Calculated properties

crystal	space group	system	theory	remark	volume [Å^3/atom]	measured
Au2HgSiS4	I-42m	-	WC	-	21.7	-
Mg2Ca	P6_3/mmc	-	MS2	-	28.1	volume = 28.74 Å³/atom (293 K, diffraction)
WSCl4	P-1	-	DFT-LDA	-	22.6	volume = 26.27 Å³/atom (diffraction)
Ga3Mg9Ba	C2/m	-	r²SCAN	-	22.6	-
BaV3O8	P21/m	-	r2SCAN+U	-	13.5	-
ErPt2Cu	P4/mmm	-	r²SCAN	-	16.3	-
dwornikite (NiSO4·H2O)	-	-	HSE06+D3	D3 may have made this false	9.4	volume = 9.52 Å³/atom (273 K, diffraction)
Yb2Cu2Al	Immm	-	r²SCAN	-	19.7	-
MgSnSbBi	R3m	-	PET-OMat-S (machine-learned potential)	-	37.4	-
AlRhRuTi	F-43m	-2.4% biaxial strain parallel to (110)	GGA-PBEsol	-	13.2	-
ZrPtSe3Te	Cm	at 1 GPa	r2SCAN+D3(BJ)	-	24.5	-
ordered Mg0.4Zn0.4Cd0.2Se0.8Te0.2	Cm	R3m ordered phase, 40% dissimilar pairs	GGA-PBEsol	-	26.3	-
Co2Y2Mg	Immm	1.5 GPa	HISS	doubtful: it relaxed to a cell whose proportions differ from the given one's by over 8%	19.2	-
SnRhNb half-Heusler	-	-	r²SCAN	-	19.5	volume = 19.21 Å³/atom (diffraction)
TaFeIrAl	F-43m	-	PET-OMat-S (machine-learned potential)	-	14.4	-
Y3Rh2Sn4	C2/m	-	r²SCAN	-	23.5	-